Simulation summary

Ba6Cu2N [P2_1/c, No. 14] was studied in HSE06, where its computed band gap equals 0.0 eV. CsAgHfF6 [P312] was studied in HSE12, where its computed band gap equals 6.1 eV. Within PBEsol, BrI2K3 [P-3m1, No. 164] is found to have a computed band gap of 3.8 eV. AlGaIn2S4 [Cm, No. 8] was studied in r²SCAN, where its computed band gap equals 1.3 eV. Within HSE06, Bi2PdSr2 [C2/m, No. 12] is found to have a computed band gap of 0.0 eV. Within HSE06, Al12O24Se2Sr7W [Cm, No. 8] is found to have a computed band gap of 2.0 eV. Within HSE06, Se5Sr6Te [C2/m, No. 12] is found to have a computed band gap of 2.9 eV. Within HISS, MgNi2 [Pnma] is found to have a computed band gap of 0.0 eV. C11H14ClNO [P-1, No. 2] was studied in HSE06, where its computed band gap equals 4.5 eV. I6RbU [C2/m, No. 12] was studied in HSE06, where its computed band gap equals 1.5 eV. Within HSE06, FeHf14O32Zr [P1, No. 1] is found to have a computed band gap of 1.6 eV. NaBiTi2O6 (BNT) [Pmm2, No. 25] was studied in LDA, where its computed band gap equals 2.8 eV. Measurements on Bi0.5Na0.5TiO3 (rhombohedral perovskite, R3c) find a band gap of 3.07 eV (powder, UV-vis absorption). Within HSE06, Rh2CoAl [Fm-3m] is found to have a computed band gap of 0.0 eV. SnAsSe2 [P21/m] (on the lattice of SnSbSe2) was studied in OFR2, where its computed band gap equals 0.0 eV. Al2InN3(010) [Cc, No. 9] (4.9 Å film) was studied in HSE06, where its computed band gap equals 1.9 eV. Within TPSSh, FeKLu2O6 [R-3, No. 148] is found to have a computed band gap of 1.8 eV. PtRh2Zn [Cmmm, No. 65] was studied in r²SCAN, where its computed band gap equals 0.0 eV. Ge3Ir4La4 [C2/c, No. 15] was studied in r²SCAN, where its computed band gap equals 0.0 eV. Within HSE06, MgP2Sn [Pna2_1, No. 33] is found to have a computed band gap of 2.2 eV. Within r²SCAN+rVV10, CH3ON5 [Cc, No. 9] is found to have a computed band gap of 3.5 eV. BaCu2Te2 [Pnma, No. 62] was studied in r²SCAN+rVV10, where its computed band gap equals 0.7 eV. Within HSE06, AlAs2KSi [P6_3mc, No. 186] is found to have a computed band gap of 1.1 eV. Within HSE06, Cu2O2Sr [I4_1/amd, No. 141] (on the r2SCAN structure) is found to have a computed band gap of 3.2 eV. When it is measured, the band gap is 3.3 eV (298 K). AgSeSnTe [R-3m, No. 166] was studied in HSE06, where its computed band gap equals 0.0 eV. Nb2Ru [P-3m1] was studied in PBEsol+DMFT, where its computed band gap equals 0.0 eV. YBO3 [Cmcm] was studied in GW (G0W0@r²SCAN), where its computed band gap equals 8.2 eV. BaMgO6SrW [F-43m, No. 216] was studied in DD-r²SCANH, where its computed band gap equals 5.1 eV. Hf2N2Ta [R-3m, No. 166] was studied in OFR2, where its computed band gap equals 0.0 eV. Within HSE06, AsBa2Rh [P2_1/m, No. 11] is found to have a computed band gap of 0.1 eV. cristobalite-like germanium(IV) selenide [I-42d, No. 122] was studied in evGW0@r²SCAN, where its computed band gap equals 2.7 eV. In experiments on GeSe2 (amorphous), the optical gap is 2.24 eV (298 K, approximate). Cu2PaRb2Se4 [C2/m, No. 12] was studied in r²SCAN+rVV10, where its computed band gap equals 0.6 eV. Al3HfPd4 [R-3m, No. 166] (-2% biaxial strain in the (0001) plane) was studied in WC, where its computed band gap equals 0.0 eV.